DFT results

compound	space group	case	functional	remark	result	experimental value
CaIrSb	F-43m	wavelength: 633, thickness: 10	PBEsol, for the best-conducting or the mean polarisation	above a zero of ε1 at 1.73 eV that is too damped to count	lowest plasmon energy for the most conductive or the average polarisation 13.01 eV	-
NaZnSb	P4/nmm	at 2 GPa	PBE+D3(BJ)	-	volume 22.2 Å³ per atom	NaZnSb (P4/nmm) at ambient pressure: volume 24.61 Å³/atom (diffraction)
Li2MgSiSe4	Pmn21	-	r²SCAN+rVV10	-	magnetic moment per atom 0.00 Bohr magnetons per atom	-
Ba2Ge	P4/nmm	-	a learned potential, on a structure that the potential relaxed and DFT didn't	-	V_MLIP (MLIP-relaxed geometry, not DFT-relaxed) 39.15 Å³ per atom; MLIP formation energy (MLIP-relaxed structure, no DFT relaxation) -0.506 eV atom⁻¹; energy relative to competing phases from a machine-learning potential, on a geometry optimized with the potential but not with DFT 78 meV/atom	Ba2Ge (Pnma): volume 38.42 Å³/atom (diffraction)
AcPdN	P4₂/mmc	-	DFT-r2SCAN	-	enthalpy of formation -0.89 eV atom⁻¹	-
Li₄SnS₃	Pmmn	-	DFT-r2SCAN	-	volume 18.4 Å³ per atom	-
NdTmSiO₅	P2₁/c	-	DFT-r2SCAN	-	enthalpy of formation -3.64 eV atom⁻¹	-
LiBaPo₃	Cmcm	-	r²SCAN+rVV10	-	ρ 7.42 g cm⁻³; formation energy with respect to competing phases 10 meV/atom; crystal binding energy relative to isolated atoms 3.28 eV atom⁻¹; electronic density of states at the Fermi level N(E_F) 0.15 per eV per atom	-
CsLuCdTe₃	Cmcm	-	DFT-PBE	-	magnetic moment per atom 0.00 Bohr magnetons per atom	-
WSSe	R3m	2D sheet, 3-layer-thick film	SevenNet-l3i5+D3(BJ) (machine-learned potential)	-	cleavage energy E_cl 0.61 J/m^2	-
NbTe4I	C2/m	-	DFT-HSE06	-	theoretical energy band gap 0.65 eV	-
NaYFe₂O₆	P2₁	-	r²SCAN+U	-	magnetic moment per atom 0.00 Bohr magnetons per atom	-
LiZrIrPb	F-43m	-	DFT-r2SCAN	-	enthalpy of formation -0.60 eV atom⁻¹	-
ZrS₂	-	2D sheet, 2L, θ = 180°, S aligned over a deeper S atom	PBE+D3(BJ)	-	bilayer binding energy 0.363 J/m^2	-
Ni₃V₂S₆	R3̄	-	DFT-r2SCAN	-	maximum atomic magnetic moment μ_max 1.53 μB; saturation magnetization 0.14 T	-
PtCuAl₂	P2/m	-	DFT-PBE	-	enthalpy of formation -0.48 eV atom⁻¹	-
KSiBO₄	P31c	-	DFT-r2SCAN	-	ρ 2.89 g cm⁻³; formation energy with respect to competing phases 25 meV/atom; crystal binding energy relative to isolated atoms 6.01 eV atom⁻¹	-
Al	Fm3̄m	at 10 GPa	DFT-PBEsol	-	bulk resistivity at room temperature 1.7 uOhm cm	Al (Fm-3m) at ambient pressure: resistivity 2.65 μΩ cm (polycrystal, 293 K, handbook value)
vacancy-ordered double perovskite Cs₂SnCl₆	-	-	QSGW	-	theoretical energy band gap 6.39 eV	band gap 3.9 eV (vacancy-ordered double perovskite)
Ca₂CoNiSi₆	P4mm	-	DFT-r2SCAN	-	theoretical energy band gap 0.00 eV	-
Y₂SiI	P6₃/mmc	-	DFT-r2SCAN	-	magnetic moment per atom 0.00 Bohr magnetons per atom	-
NH4SnCl3	Pnma	-	the Bethe-Salpeter equation (on r²SCAN's bands)	-	BSE binding energy of the lowest singlet exciton 0.611 eV; splitting between the lowest singlet and the lowest bright exciton 0.000 meV; energy of the first non-dark singlet exciton relative to the lowest singlet 0.000 meV; total oscillator strength of the lowest bright exciton 0.38 per nm³; oscillator strength of the first bright exciton along its strongest polarization direction 1.1 per nm³; singlet–triplet energy gap ΔE_ST 796.2 meV	-
Cs₄Te	Pm3̄m	-	r²SCAN+rVV10	-	volume 85.9 Å³ per atom	-
Pd₂As	P6₃/mmc	-	DFT-r2SCAN	-	volume 15.6 Å³ per atom	Pd2As (Cmc21): volume 14.98 Å³/atom (diffraction)
Sr2PdSe3	Immm	-	TPSS	-	theoretical energy band gap 0.00 eV	-
FeGe₂AsO₈	Cmmm	-	r²SCAN+U	-	ρ 5.85 g cm⁻³; formation energy with respect to competing phases 39 meV/atom	-
LaNbO₄	I4₁/a	(0 0 1)-oriented surface, slab thickness = 5.7 Å	DFT-PBEsol	-	theoretical E_g (direct) 4.179 eV	bulk LaNbO4 (monoclinic fergusonite, C2/c): band gap 4.35 eV (powder, UV-vis diffuse reflectance)
LiRhTl₂	P4/mmm	-	DFT-r2SCAN	-	ρ 11.49 g cm⁻³; formation energy with respect to competing phases 62 meV/atom; crystal binding energy relative to isolated atoms 2.89 eV atom⁻¹; electronic density of states at the Fermi level N(E_F) 0.50 per eV per atom	-
NaFeO₂	C2	-	r²SCAN+U	-	maximum atomic magnetic moment μ_max 3.70 μB; saturation magnetization 0.00 T; E(lowest non-FM order) − E(FM) -298 meV per magnetic atom	NaFeO2 (R-3m): saturation moment per atom 1.25 μB (in a saturating field, pulsed-field magnetization to 25 T); NaFeO2 (β, Pna21): ordered moment 4.2 μB (for Fe, 290 K)
Mg₃V₂Al₁₈	Fd3̄m	-	DFT-r2SCAN	-	magnetic moment per atom 0.00 Bohr magnetons per atom	-
α-SnO	-	2D sheet, 3-layer-thick film	PBE+D3(BJ)	-	cleavage energy E_cl 0.57 J/m^2	-
Be₁₁C₄N₂	Amm2	-	DFT-HSE06	-	theoretical direct gap E_g^dir 2.16 eV	-